CoPt$_3$ [R-3m, #166] by r2SCAN -> maximum ρλ over the transport axes 15.9 ×10⁻¹⁶ Ω m², degree of spin polarization of the current 5 %
ilmenite-type LiNbO$_3$, O$_{\mathrm{i}}$ by HSE06 -> trap level E$_t$ − E$_v$ (0/+) 1.51 eV, donor ionization energy (0/+) 3.98 eV, trap level E$_t$ − E$_v$ (2-/0) 3.55 eV, trap depth E$_c$ − E$_t$ (2-/0) 1.95 eV
ZnAlSbTe [R3m, #160] by r2SCAN+rVV10 -> average on-site force constant of Zn 84 N/m, average on-site force constant of Al 138 N/m, average on-site force constant of Sb 153 N/m, average on-site force constant of Te 120 N/m
SO$_2$ [Aea2, #41] by G0W0+BSE -> binding energy of the lowest zero-momentum exciton 4.112 eV, lowest bright exciton energy 3.534 eV, BSE refractive index at 589 nm 1.516 [experiment: SO2 (Aea2): refractive index 1.48 (film, at 670 nm, 85 K, two-angle laser interferometry)]
Ta12Sn3Sb [Pmmm] by r2SCAN -> ε$_2$ at 0.5 eV excluding the intraband (Drude) term 58, ε$_2$ at 0.75 eV excluding the intraband (Drude) term 41, ε$_2$ at 1 eV excluding the intraband (Drude) term 27, ε$_2$ at 1.25 eV excluding the intraband (Drude) term 25, ε$_2$ at 1.5 eV excluding the intraband (Drude) term 29, ε$_2$ at 2 eV excluding the intraband (Drude) term 26
anti-CdI2-type Ti$_2$O by r2SCAN -> volumetric expansion from zero-point vibrations relative to the static lattice 0.66 % of volume, equilibrium volume at 300 K 12.23 A^3/atom, density at 300 K 5.06 g/cm^3, static bulk modulus 197 GPa, bulk modulus K at T = 0 K 192 GPa, bulk modulus K at T = 300 K 190 GPa [experiment: density 5 g/cm³ (hexagonal, X-ray density)]
Ca$_3$N$_2$ [C2/m, #12], electron transport by r2SCAN+SOC -> peak relaxation-time-normalized power factor at 300 K with S at least 100 μV K⁻¹ in absolute value 2.3 ×10¹⁰ W/(m K² s)
ordered HgS$_{0.25}$Se$_{0.75}$ [R-3m, #166] by PBEsol (remark: doubtful) -> DOS near E$_F$ (about ±0.2 eV) 0.469 states/eV per atom
Hf$_2$Mn$_3$Fe [R-3m, #166] by r2SCAN -> d ln μ/d ln V of the magnetic moment μ 1.64, bulk modulus (K) 105 GPa
Sr$_3$Te$_2$S [P-3m1, #164], at 600 K by r2SCAN+rVV10 -> median mean free path of heat carriers 11 nm, median group velocity v$_g$ of the heat carriers 1.8 km s⁻¹, median τ$_{ph}$ (heat carriers) 5.6 ps
PdNiIn$_2$Bi [P3m1, #156], neutral Ni$_{\mathrm{i}}$, 30-atom cell by r2SCAN -> DOS near E$_F$ (about ±0.4 eV) 0.469 states/eV per atom
Co$_3$Ni$_2$ [R-3m, #166] by r2SCAN -> elastic constant C$_{11}$ 402 GPa, elastic constant C$_{12}$ 144 GPa, elastic constant C$_{13}$ 111 GPa, elastic constant C$_{33}$ 423 GPa, elastic constant C$_{44}$ 83.8 GPa, elastic constant C$_{14}$ -43.2 GPa
Mg$_2$MnCr$_3$S$_8$ [R-3m, #166], at 600 K by r2SCAN -> median mean free path of heat carriers 44 nm, median group velocity v$_g$ of the heat carriers 3.5 km s⁻¹, median τ$_{ph}$ (heat carriers) 11 ps
yttrium diboride (11-20) [P6/mmm] on germanium selenide (100) [Pnma] by r2SCAN+rVV10 (remark: this method failed a lab check: work of separation) -> work of separation 1.53 J/m²
Rb$_3$Ge$_2$Br$_7$ [P2$_1$/c, #14] by r2SCAN+rVV10 -> VB1–VB2 splitting 0.00 eV
Ni3HfO5 [P21/c] by r2SCAN+U -> largest local moment 1.66 μB, saturation magnetic polarisation J$_s$ 0.00 T, energy by which FM order is favored over the best competing order -92 meV per magnetic atom
Ti2Sn3 [Cmce] by r2SCAN -> titanium 3d occupation number per atom 3.0, mean energy of the filled titanium 3d states measured from the Fermi level -1.39 eV, tin 5s occupation number per atom 1.5, mean energy of the filled tin 5s states measured from the Fermi level -7.39 eV, tin 5p occupation number per atom 2.7, mean energy of the filled tin 5p states measured from the Fermi level -3.09 eV
Sc3GaC [Pm-3m] by r2SCAN+SOC (remark: The undoped crystal's own electrons and holes change the coefficient by 10 μV/K or more up to 10²⁰ per cm³ at 300 K, up to 10²⁰ at 600 K and up to 10²¹ at 900 K, and the second set's often at heavier doping and lower temperature too. Those values, of which some even have their sign reversed, hang on the overlap, and on giving electrons and holes the same relaxation time. r2SCAN can close a real gap. HSE06 gives these bands no gap) -> intrinsic thermopower at 300 K -34 μV/K, intrinsic thermopower at 600 K -22 μV/K, intrinsic thermopower at 900 K -10 μV/K
NaCl-type SnSe by r2SCAN+rVV10 -> ε$_2$ at 3 eV excluding the intraband (Drude) term 18, ε$_2$ at 5 eV excluding the intraband (Drude) term 4.0
ZnIrSbO$_6$ [P4$_2$nm, #102], at 300 K by r2SCAN -> phononic part of the thermal conductivity 18 W m⁻¹ K⁻¹, κ$_L$ (isotopically pure) 18 W m⁻¹ K⁻¹, lattice contribution to the thermal conductivity with 100 nm grains 9.7 W m⁻¹ K⁻¹, lattice thermal diffusivity 6.3 mm²/s, isochoric heat capacity per unit volume 2.78 MJ/(m³ K), heat-capacity-weighted anharmonic phonon linewidth as a percentage of frequency 0.97
Co$_4$CuAl$_{12}$ [C2/m, #12] by r2SCAN -> Drude plasma frequency 2.60 eV, rms Fermi velocity ⟨v_F²⟩^(1/2) 3.88 ×10⁵ m/s, interconnect figure of merit ρλ 30.1 ×10⁻¹⁶ Ω m², minimum plasma frequency 1.64 eV, maximum plasma energy ħω_p 3.76 eV, product of bulk resistivity and mean free path (ρ$_{0λ}$) along the optimal axis 15.3 ×10⁻¹⁶ Ω m²
huntite (CaMg$_3$(CO$_3$)$_4$) by r2SCAN -> position of the strongest Raman peak 1130 1/cm, area % of the strongest Raman peak 45, scattering efficiency of the most intense Raman band 36 ×10⁻⁹ per cm per sr, Raman scattering efficiency integrated over the whole spectrum 80 ×10⁻⁹ per cm per sr, average electronic dielectric constant 2.64
Sr$_2$Rh$_3$AuSn$_4$ [P-4m2, #115] by r2SCAN -> colour parameter L* 79, a* (CIELAB colour) 1, CIELAB b* 8, chroma C* 8
CsScGeBr$_6$ [P312, #149] by PBEsol -> formation enthalpy -1.53 eV/atom
Ba$_2$CuAgCd$_2$S$_5$ [Cm, #8], +0.75% biaxial strain in the (001) plane by HSE06 -> calculated smallest direct gap 2.003 eV, E$_{strain}$ 0.734 meV/atom, average of the two in-plane principal stresses (tension taken as positive) 0.649 GPa
BiInO$_4$ [Cmmm, #65] by HSE06 -> average volume per atom 13.2 A^3/atom
Pt$_3$CuZn$_2$ [P4/mmm, #123] by r2SCAN -> shear modulus G 66.7 GPa, elastic modulus 180 GPa, ν 0.35, density 15.5 g/cm^3, bulk modulus (K) 202 GPa, universal anisotropy factor A$_U$ 1.4
glassy N$_{18.18}$O$_{45.45}$Si$_{36.36}$, Ni$_{\mathrm{i}}$ by HSE06 (remark: this method missed its lab check in oxides; a learned potential made the glass; HSE06 spreads holes too much in silica) -> standard deviation of the vertical +2 → +1 trap level above the valence band edge, taken over sites 0.38 eV, standard deviation of the vertical 0 → +1 trap level above the valence band edge, taken over sites 0.90 eV
NaSn(C$_2$O$_4$)F·H$_2$O [P-1, #2], hole carriers by r2SCAN+SOC -> 900 K Seebeck coefficient when doped to 1e+18 carriers per cubic centimeter 730 μV/K, 900 K Seebeck coefficient when doped to 1e+19 carriers per cubic centimeter 531 μV/K, 900 K Seebeck coefficient when doped to 1e+20 carriers per cubic centimeter 333 μV/K, 900 K Seebeck coefficient when doped to 1e+21 carriers per cubic centimeter 136 μV/K
tetragonal AgGaS$_2$ by HSE06+D3 -> highest Γ-point phonon frequency including LO-TO splitting 413 1/cm
NbRhPtPd [I-4m2, #119] by PBEsol -> bulk modulus B$_0$ 263 GPa
Sr$_3$Ga$_3$SbSi$_2$O$_{14}$ [P321, #150] by r2SCAN (remark: signs depend on the cell's orientation) -> ionic Pockels tensor component r$_{41}$^ion 0.48 pm/V, ionic Pockels tensor component r$_{11}$^ion 0.10 pm/V